Reported measurements

YNiO3 (P21/c, powder, monoclinic distorted perovskite, insulating state, for Ni) | measured | ordered moment 0.7 μB